When Zr2Co (I4/mcm) is calculated with WC (remark: doubtful: it includes the strain energy of another functional's geometry), the energy of formation is -0.27 eV/atom. As measured, it has a formation enthalpy of -79.3 kJ/mol (by direct synthesis calorimetry).
We ran r2SCAN shifted to the HSE06 gap on BiTa3(PO4)6 (R3) and found that its refractive index at long wavelengths is 1.75, its electronic permittivity is 3.07, its refractive index at 589 nm is 1.79, its birefringence at long wavelengths is 0.009, its birefringence at 589 nm is 0.010 and its Abbe number is 31.
We ran r2SCAN shifted to the HSE06 gap on AmGeF7 (P2_1) and found that its refractive index at 589 nm (at 24° from a) is 1.48, its refractive index at 589 nm (along b) is 1.49 and its refractive index at 589 nm (at 36° from c) is 1.51.
We ran r2SCAN+rVV10 with HSE06 band edges on the SiB3(110)/Ge(110) heterojunction and found that its valence offset (film less substrate) is -1.09 eV and its conduction offset (film less substrate) is 0.424 eV.